DFT results

Ba2MnInSe5 in Cmc21 / r2SCAN+rVV10 / plasma frequency 1.08 eV / rms Fermi velocity 2.07 ×10⁵ m/s / resistivity times mean free path 91.3 ×10⁻¹⁶ Ω m² / lowest plasma frequency 0.41 eV / highest plasma frequency 1.64 eV / resistivity times mean free path along best axis 40.6 ×10⁻¹⁶ Ω m²
RhTeCl in C2/m / r2SCAN+rVV10 shifted to the HSE06 gap / refractive index at 589 nm (at 55° from a) 3.42 / refractive index at 589 nm (along b) 3.91 / refractive index at 589 nm (at 26° from c) 4.50
HfTaW2Mo4 in P4/mmm / AM05 / density of states within about 0.2 eV of the Fermi level 0.565 states/eV per atom
Na3Pu3VS8 in R-3m / DFT (r2SCAN) / magnetic moment 1.07 μB per atom
Li2La2Ge3(001) slab in Cmcm / DFT (r2SCAN) / work function 3.59 eV
Ba2LaNpS6 in P21/c / r2SCAN+rVV10 / distance to the next valence band of its spin 0.02 eV
SrCr6S8 in R-3 / DFT (r2SCAN) / field gradient Vzz (Sr) -6.42 ×10²¹ V/m² / field gradient's asymmetry (Sr) 0.22 / quadrupole coupling size (Sr) 47.4 MHz / highest NQR line (Sr) 7.86 MHz / field gradient Vzz (Cr) 1.80 ×10²¹ V/m² / field gradient's asymmetry (Cr) 0.97
Hf2TiS6(20-1) slab in C2/m, terminated by 3 S over Hf2Ti, from the bulk band edges / hybrid DFT (HSE06) / surface ionization energy 6.73 eV
orthorhombic Ca2Ga2O5 (010)/cubic Cu3VS4 (110) heterointerface / r2SCAN+rVV10 with HSE06 band edges / valence offset (film less substrate) -1.71 eV / conduction offset (film less substrate) 0.290 eV
Ba2ZnWO6 in Fm-3m / HSE06+BSE / binding energy of the lowest direct exciton 0.922 eV / energy of the lowest bright exciton 4.193 eV / refractive index at 589 nm with excitons 2.271
MnSeO4·H2O in C2/c / r2SCAN+U shifted to the HSE06 gap / onset of direct absorption at 1 per μm 4.52 eV / theoretical onset above band gap 0.67 eV / onset of direct absorption at 10 per μm 5.11 eV / direct absorption at 589 nm 0.00 per μm / efficiency of an ideal solar cell 0.5 μm thick by direct absorption 0.0 %
W2RuIr5 in Amm2 / DFT (r2SCAN) / electrons per atom (filled shells, W 5d) 4.8 / band centre from the Fermi level (filled shells, W 5d) -3.89 eV / electrons per atom (filled shells, Ru 4d) 7.2 / band centre from the Fermi level (filled shells, Ru 4d) -3.30 eV / electrons per atom (filled shells, Ir 5d) 7.8 / band centre from the Fermi level (filled shells, Ir 5d) -4.13 eV
ordered Hf0.5Zr0.5O2 in Pc, La–Y defect pair (La_{Hf}–Y_{Zr}), an ordered alloy / DFT (r2SCAN) (remark: the host may rearrange around La_Hf–Y_Zr(+1)) / transition level above valence band (+1/0) -0.10 eV
Nb2VO3 in P4mm / DFT (r2SCAN) / formation energy -2.19 eV per atom
KBiHgS3 in P21/m / r2SCAN+rVV10 / electron effective mass 0.51 electron masses
FePd5 in P-62m / DFT (r2SCAN) / log moment slope with log volume 0.09 / hydrostatic bulk modulus 184 GPa
CV2 in P-3m1 / DFT (PBEsol) / bulk modulus 237 GPa
La3FeBi in R3m / r2SCAN+rVV10 / nearest neighbours (La–Fe) 2.47 Å / nearest neighbours (La–Bi) 3.69 Å
CrTiSe4 in P2/m / r2SCAN+rVV10 / mean Bader basin volume (Cr) 10.2 Å³ / mean Bader basin volume (Ti) 9.4 Å³ / mean Bader basin volume (Se) 26.8 Å³
ordered Hg0.2Zn0.8S0.4Te0.6 in Cm, neutral S on the Te site (next to 1 Hg and 3 Zn), 30-atom cell / r2SCAN+D4 / theoretical widest gap near the Fermi level 0.762 eV / theoretical gap between filled and empty levels 0.762 eV
Zr4Nb2Al3C3 in C2/c / DFT (r2SCAN) / theoretical band gap 0.00 eV
18R-ZnS / HSE12 / theoretical band gap 3.76 eV; vs observed: ZnS (F-43m): band gap 3.7 eV (295 K, optical transmission)
KIn(TeO3)2 in Pnma / DFT (r2SCAN) / electrons per atom (filled shells, K 3p) 6.0 / band centre from the valence band top (filled shells, K 3p) -11.32 eV / electrons per atom (filled shells, In 5s) 0.5 / band centre from the valence band top (filled shells, In 5s) -5.41 eV / electrons per atom (filled shells, In 5p) 0.8 / band centre from the valence band top (filled shells, In 5p) -3.77 eV
LiNiAsO4 in Pnma / r2SCAN+U / magnetic moment 0.00 μB per atom
C11H16Cl3N5Pd in P-1, N vacancy, site 2i at 0.1 0.8 0.45, in equilibrium with the phases into which the crystal would decompose / r2SCAN+rVV10 with HSE06 band edges / formation energy with Fermi level in mid gap 1.73 eV
diamond (C), Be on a lattice site / hybrid DFT (HSE06) / transition level above valence band (+1/0) 0.09 eV / transition level below conduction band (+1/0) 5.21 eV / transition level above valence band (0/-1) 1.07 eV / transition level below conduction band (0/-1) 4.23 eV / transition level above valence band (-1/-2) 2.24 eV / transition level below conduction band (-1/-2) 3.07 eV
Ti3Mn on amorphous Al2O3 / r2SCAN with HSE06 band edges (remark: a learned potential made the glass; doubtful) / hole barrier 4.672 eV
Ti2GaGe3 in Amm2 / hybrid DFT (HSE06) / lowest optical phonon at the zone centre (negative if imaginary) 105.3 cm⁻¹
ordered Hf0.5Ti0.5S2 in P2/m, conduction electrons / HSE06 with spin–orbit coupling / highest power factor over relaxation time (300 K) 20 ×10¹⁰ W/(m K² s) / highest power factor over relaxation time (600 K) 57 ×10¹⁰ W/(m K² s) / highest power factor over relaxation time (900 K) 89 ×10¹⁰ W/(m K² s)
KNa7Ba4Mg4(PO4)8 in P1 / DFT (r2SCAN) / energy above competing phases 22 meV/atom
CaPb2ZnTe2O12 in P-3, (0001) surface / band alignment in G0W0 (on r2SCAN's bands) / surface ionisation energy by G0W0 9.56 eV / surface electron affinity by G0W0 at the most stable face 6.47 eV
RhBiP in P21/c / DFT (r2SCAN) / mean Bader charge (Rh) -0.27 e / mean Bader charge (Bi) 0.48 e / mean Bader charge (P) -0.21 e